Q: What volume of the unit cell has been measured for RbAlF4 (I-4c2, 120 atoms per cell, diffraction)?
A: 1710 Å³.